{"compound": "tetragonal TiSrAsF", "space_group": "P4/nmm, No. 129", "method": "DFT-r2SCAN", "energy above hull [meV/atom]": 42, "cohesive energy [eV/atom]": 4.83, "states at Fermi level [per eV per atom]": 0.21, "unenhanced Sommerfeld coefficient [mJ/(mol K²)]": 1.96, "density [g/cm³]": 4.80}
{"compound": "orthorhombic AlCu₆Si", "space_group": "Pmm2, No. 25", "method": "DFT-r2SCAN", "energy above hull [meV/atom]": 12, "cohesive energy [eV/atom]": 4.08, "states at Fermi level [per eV per atom]": 0.27, "unenhanced Sommerfeld coefficient [mJ/(mol K²)]": 5.20, "density [g/cm³]": 7.66}
{"compound": "orthorhombic Co₃NiB₂", "space_group": "Fmm2, No. 42", "method": "PBEsol+DMFT", "electronic heat capacity coefficient γ [mJ/(mol K²)]": 31.026}
{"compound": "tetragonal SnCeOS₂", "space_group": "P4/nmm, No. 129", "method": "DFT-r2SCAN", "energy above hull [meV/atom]": 10, "cohesive energy [eV/atom]": 5.16, "states at Fermi level [per eV per atom]": 0.90, "unenhanced Sommerfeld coefficient [mJ/(mol K²)]": 10.65, "density [g/cm³]": 5.46, "formation energy with spin-orbit coupling [eV/atom]": -1.961}
{"compound": "trigonal V₂S₃Se", "space_group": "P3m1, No. 156", "system": "on the lattice of Cr2S3Se", "method": "PBEsol+DMFT", "electronic heat capacity coefficient γ [mJ/(mol K²)]": 23.100}
{"compound": "tetragonal Al₄Mo", "space_group": "I4/m, No. 87", "method": "PBEsol+DMFT", "electronic heat capacity coefficient γ [mJ/(mol K²)]": 7.980}
{"compound": "CeNi2As2", "space_group": "P4/nmm", "method": "DFT-r2SCAN", "vibrational entropy (50 K) [J/(mol K)]": 18.0, "vibrational entropy (100 K) [J/(mol K)]": 60.5, "vibrational entropy (200 K) [J/(mol K)]": 129.5, "vibrational entropy (298 K) [J/(mol K)]": 175.5, "vibrational entropy (600 K) [J/(mol K)]": 260.0, "vibrational entropy (1000 K) [J/(mol K)]": 323.5}
{"compound": "amorphous Pb50Bi20Ba10Te20 oxide", "method": "r2SCAN+rVV10", "remark": "a learned potential made the glass", "vibrational entropy at 300 K [k_B per atom]": 3.87, "zero-point energy [meV/atom]": 46.7}
{"compound": "LiNbO3-type SnMgO₃", "method": "a learned potential, harmonic, on a structure that the potential relaxed and DFT didn't", "ratio of the lowest phonon gap's upper edge to its lower (1 if there is no gap) by a learned potential": 1.14, "zero-point energy by a learned potential [meV per atom]": 74.1, "vibrational entropy at 298 K by a learned potential [J/(mol K)]": 77.5}
{"compound": "tetragonal SnNbHf", "space_group": "I4/mmm, No. 139", "method": "PBEsol+DMFT", "electronic heat capacity coefficient γ [mJ/(mol K²)]": 4.125}
{"compound": "orthorhombic ZnAg₂Mg₆", "space_group": "Immm, No. 71", "method": "DFT-r2SCAN", "energy above hull [meV/atom]": 54, "cohesive energy [eV/atom]": 2.03, "states at Fermi level [per eV per atom]": 0.29, "unenhanced Sommerfeld coefficient [mJ/(mol K²)]": 6.12, "density [g/cm³]": 3.91}
{"compound": "hexagonal NiMoGe", "space_group": "P6̄m2, No. 187", "method": "PBEsol+DMFT", "electronic heat capacity coefficient γ [mJ/(mol K²)]": 9.051}
{"compound": "hexagonal ZnNi₄Y", "space_group": "P6̄m2, No. 187", "method": "DFT-r2SCAN", "energy above hull [meV/atom]": 23, "cohesive energy [eV/atom]": 4.37, "states at Fermi level [per eV per atom]": 0.81, "unenhanced Sommerfeld coefficient [mJ/(mol K²)]": 11.40, "density [g/cm³]": 7.84}
{"compound": "RbCrTeO6", "space_group": "P312", "system": "at 5 GPa", "method": "PBEsol+DMFT", "electronic heat capacity coefficient γ [mJ/(mol K²)]": 43.227}
{"compound": "trigonal Au₂Ag₃La₄", "space_group": "P3̄m1, No. 164", "method": "DFT-r2SCAN", "energy above hull [meV/atom]": 69, "cohesive energy [eV/atom]": 3.95, "states at Fermi level [per eV per atom]": 0.71, "unenhanced Sommerfeld coefficient [mJ/(mol K²)]": 15.12, "density [g/cm³]": 9.09, "formation energy with spin-orbit coupling [eV/atom]": -0.503}
{"compound": "tetragonal MgGeN₂", "space_group": "I4̄2d, No. 122", "method": "DFT-r2SCAN", "isochoric heat capacity (50 K) [J/(mol K)]": 4.8, "isochoric heat capacity (100 K) [J/(mol K)]": 20.4, "isochoric heat capacity (200 K) [J/(mol K)]": 49.2, "isochoric heat capacity (298 K) [J/(mol K)]": 68.0, "isochoric heat capacity (600 K) [J/(mol K)]": 89.6, "isochoric heat capacity (1000 K) [J/(mol K)]": 95.6}
{"compound": "monoclinic ZnCu₂F₈", "space_group": "P2₁/c, No. 14", "method": "DFT-r2SCAN", "vibrational entropy (50 K) [J/(mol K)]": 26, "vibrational entropy (100 K) [J/(mol K)]": 82, "vibrational entropy (200 K) [J/(mol K)]": 187, "vibrational entropy (298 K) [J/(mol K)]": 270, "vibrational entropy (600 K) [J/(mol K)]": 441, "vibrational entropy (1000 K) [J/(mol K)]": 576}
{"compound": "rhombohedral Zn₉La₂Sr", "space_group": "R3̄m, No. 166", "method": "DFT-r2SCAN", "energy above hull [meV/atom]": 65, "cohesive energy [eV/atom]": 2.19, "states at Fermi level [per eV per atom]": 0.52, "unenhanced Sommerfeld coefficient [mJ/(mol K²)]": 14.8, "density [g/cm³]": 6.71}
{"compound": "CsCl-type AlTi", "method": "PBEsol+DMFT", "electronic heat capacity coefficient γ [mJ/(mol K²)]": 7.554}
{"compound": "tetragonal Co₂USi₂", "space_group": "I4/mmm, No. 139", "method": "r2SCAN, harmonic", "ratio of the lowest phonon gap's upper edge to its lower (1 if there is no gap) by r2SCAN": 1.1, "zero-point energy by r2SCAN [meV per atom]": 44.5, "vibrational entropy at 298 K by r2SCAN [J/(mol K)]": 132.0}
{"compound": "rhombohedral UPa₃Li₃Se₈", "space_group": "R3̄m, No. 166", "method": "DFT-r2SCAN", "energy above hull [meV/atom]": 50, "cohesive energy [eV/atom]": 4.84, "states at Fermi level [per eV per atom]": 0.37, "unenhanced Sommerfeld coefficient [mJ/(mol K²)]": 13.2, "density [g/cm³]": 6.86, "formation energy with spin-orbit coupling [eV/atom]": -1.521}
{"compound": "tetragonal ZnK₂SiTe₄", "space_group": "I4̄2m, No. 121", "method": "r2SCAN, harmonic", "ratio of the lowest phonon gap's upper edge to its lower (1 if there is no gap) by r2SCAN": 1.13, "zero-point energy by r2SCAN [meV per atom]": 23.5, "vibrational entropy at 298 K by r2SCAN [J/(mol K)]": 344.8}
{"compound": "cubic Au₃Rh", "space_group": "Pm3̄m, No. 221", "method": "DFT-PBEsol", "mean linear thermal expansion coefficient at 300 K [10⁻⁶/K]": 11.86, "mean Grüneisen parameter at 300 K": 2.752, "heat capacity at constant pressure at 300 K [J/(mol K)]": 102.48, "entropy at 298.15 K [J/(mol K)]": 171.00}
{"compound": "monoclinic AlZnAu₄", "space_group": "C2/c, No. 15", "method": "DFT-r2SCAN", "energy above hull [meV/atom]": 51, "cohesive energy [eV/atom]": 3.33, "states at Fermi level [per eV per atom]": 0.26, "unenhanced Sommerfeld coefficient [mJ/(mol K²)]": 3.72, "density [g/cm³]": 14.26, "formation energy with spin-orbit coupling [eV/atom]": -0.207}
{"compound": "tetragonal Al₂Ni₂Mg", "space_group": "P4/mbm, No. 127", "method": "DFT-r2SCAN", "energy above hull [meV/atom]": 81, "cohesive energy [eV/atom]": 4.10, "states at Fermi level [per eV per atom]": 0.32, "unenhanced Sommerfeld coefficient [mJ/(mol K²)]": 3.75, "density [g/cm³]": 4.83}
{"compound": "orthorhombic Ag₂Te₃", "space_group": "Fdd2, No. 43", "method": "r2SCAN+rVV10", "energy above hull [meV/atom]": 109, "cohesive energy [eV/atom]": 2.71, "states at Fermi level [per eV per atom]": 0.37, "unenhanced Sommerfeld coefficient [mJ/(mol K²)]": 4.40, "density [g/cm³]": 7.53, "formation energy with spin-orbit coupling [eV/atom]": 0.063}
{"compound": "orthorhombic BiNi", "space_group": "Cmcm, No. 63", "measured": "BiNi (P63/mmc): formation enthalpy = -7.4 kJ/mol (298.15 K, solution calorimetry in liquid Bi)", "method": "DFT-r2SCAN", "energy above hull [meV/atom]": 139, "cohesive energy [eV/atom]": 3.33, "states at Fermi level [per eV per atom]": 0.62, "unenhanced Sommerfeld coefficient [mJ/(mol K²)]": 2.92, "density [g/cm³]": 11.9, "formation energy with spin-orbit coupling [eV/atom]": 0.206}
{"compound": "tetragonal VMg₂O₄", "space_group": "I4₁/amd, No. 141", "method": "harmonic phonons in HSE06 (with PBEsol+U's Born charges)", "vibrational entropy at 298 K by HSE06 [J/(mol K)]": 104.3, "harmonic heat capacity at 298 K by HSE06 [J/(mol K)]": 127.4, "ratio of the lowest phonon gap's upper edge to its lower (1 if there is no gap) by HSE06": 1.03, "highest phonon at Γ without the LO shift by HSE06 [cm⁻¹]": 797, "most imaginary phonon (negative, or 0 if there is none) by HSE06 [cm⁻¹]": 0, "lowest optical phonon at Γ (negative if imaginary) by HSE06 [cm⁻¹]": 198}
{"compound": "tetragonal NiYP₂", "space_group": "P4/nmm, No. 129", "method": "DFT-r2SCAN", "energy above hull [meV/atom]": 111, "cohesive energy [eV/atom]": 4.96, "states at Fermi level [per eV per atom]": 0.71, "unenhanced Sommerfeld coefficient [mJ/(mol K²)]": 6.72, "density [g/cm³]": 5.29}
{"compound": "orthorhombic CoZrGe₃", "space_group": "Cmmm, No. 65", "method": "DFT-r2SCAN", "energy above hull [meV/atom]": 60, "cohesive energy [eV/atom]": 4.77, "states at Fermi level [per eV per atom]": 0.30, "unenhanced Sommerfeld coefficient [mJ/(mol K²)]": 3.50, "density [g/cm³]": 7.42}
{"compound": "orthorhombic Ni₂TiHf₂ (001) surface", "space_group": "Immm, No. 71", "system": "8.4 Å film", "method": "PBEsol+DMFT", "electronic heat capacity coefficient γ [mJ/(mol K²)]": 21.835}
{"compound": "tetragonal SnAu₂BaGe", "space_group": "P4/nmm, No. 129", "method": "DFT-r2SCAN", "energy above hull [meV/atom]": 5, "cohesive energy [eV/atom]": 3.79, "states at Fermi level [per eV per atom]": 0.39, "unenhanced Sommerfeld coefficient [mJ/(mol K²)]": 4.65, "density [g/cm³]": 9.83, "formation energy with spin-orbit coupling [eV/atom]": -0.595}